r2SCAN+rVV10 predicts that Ni2MnTe3 in P21/m has a layer height h from lowest to highest nucleus of 3.63 Å, an interlayer d-spacing of the bulk of 6.57 Å and a shortest interatomic distance between layers of 3.78 Å.
r2SCAN+rVV10 predicts that the barium gold phosphide BaAuP in Cmcm, orthorhombic has a Ba-site Vzz of -13.4 ×10²¹ V/m², an asymmetry parameter of the electric field gradient at Ba of 0.64, a Ba quadrupolar coupling magnitude of 76.7 MHz, a highest Ba NQR frequency of 40.9 MHz, a P-site Vzz of -5.33 ×10²¹ V/m² and an asymmetry parameter of the electric field gradient at P of 0.11.
Experimentally, C2H30MgO18S2 (R-3) has a volume of 9.89 Å³/atom (diffraction). r2SCAN+rVV10 predicts that C2H30MgO18S2 in R-3, rhombohedral has a cell volume per atom of 9 Å^3/atom.
In experiments on AlN (F-43m), the smallest direct gap is 5.93 eV (film, spectroscopic ellipsometry). HSE06 predicts that cubic aluminum nitride in F-43m, cubic has a calculated direct band gap of 5.55 eV.